DFT results

- trigonal Cd3HgSTe3 (space group P3m1): PET-MAD-S 1.6 (machine-learned potential) compression modulus 41 GPa
- TaIrAu (space group Imm2): DFT (r2SCAN) compression modulus 247 GPa
- orthorhombic CoPtB2 (space group Amm2): DFT (PBEsol) compression modulus 305 GPa
- orthorhombic Ca2ZnIn3 (space group Pmm2): DFT (r2SCAN) compression modulus 44 GPa
- RhTe6I3 (space group R-3c): r²SCAN+rVV10 compression modulus 20 GPa
- monoclinic Zr2CuP (space group P2_1/m): DFT (r2SCAN) compression modulus 153 GPa
- tetragonal Rb3Ca2H7 (space group I4/mmm): DFT (r2SCAN) compression modulus 21 GPa
- zinc-blende BeS (space group F-43m): DFT (r2SCAN) compression modulus 97 GPa [measured: bulk modulus = 105 GPa]
- cubic Cs2AgBiCl6: revPBE compression modulus 17 GPa
- AgAlCr4Se8 (space group F-43m): DFT (r2SCAN) compression modulus 76 GPa
- monoclinic Sr3Ga2Al4 (space group C2/m): DFT (r2SCAN) compression modulus 45 GPa
- monoclinic Fe2Al3Ga (space group C2): PET-OMat-S (machine-learned potential) compression modulus 119 GPa
- hexagonal SrTiSi4N7 (space group P6_3mc): DFT (r2SCAN) compression modulus 202 GPa
- VRu5 (space group Cmmm): MACE-MPA-0 (machine-learned potential) compression modulus 285 GPa
- hcp Cd: B3LYP, Reuss's bound, as under hydrostatic pressure compression modulus 28 GPa [measured: bulk modulus = 46.7 GPa (300 K)]
- tetragonal Sr2IrO4 (space group I4/mmm): DFT (r2SCAN) compression modulus 149 GPa [measured: Sr2IrO4 (I41/acd): bulk modulus = 162 GPa (20 K, synchrotron powder XRD in a diamond anvil cell with helium)]
- rhombohedral RhAlF6 (space group R-3): DFT (PBEsol) compression modulus 49 GPa
- CaLaAu3 (space group Cmcm): DFT (r2SCAN) compression modulus 67 GPa
- La3AgAl (space group C2/m): DFT (r2SCAN) compression modulus 38 GPa
- monoclinic Ca2RhF8 (space group C2/m): DFT (r2SCAN) compression modulus 72 GPa
- trigonal AgScP2S6 (space group P-31c): r²SCAN+rVV10 compression modulus 31 GPa
- trigonal MgPb3Sn2Te6 (space group P3m1): DFT (PBEsol) compression modulus 47 GPa
- cubic Al (space group Fm-3m): hybrid DFT (HSE06) compression modulus 82 GPa [measured: bulk modulus = 75 GPa (293 K)]
- Ti2PS2 (space group R-3m): r²SCAN+rVV10 compression modulus 56 GPa